Calculated properties

orthorhombic MgZr4In in Cmmm was studied in r²SCAN, where its elastic tensor component C44 equals 62.8 GPa, its elastic tensor component C55 equals 54.7 GPa and its elastic tensor component C66 equals 61.4 GPa.

Within r²SCAN, monoclinic Ir2Ga9 in P21/c is found to have a V/N of 16 A^3/atom. Experiment gives Ir2Ga9 (Pc) a volume of 16.48 Å³/atom (diffraction).